[HSE06] bismuth selenobromide in Pnma, orthorhombic: calculated minimum direct band gap = 2.32 eV; vs experiment: BiSeBr (Pnma): smallest direct gap 1.54 eV (film, room-temperature photoluminescence peak)
[HSE06] CsNa(N3)2 in R-3m, rhombohedral: calculated minimum direct band gap = 5.05 eV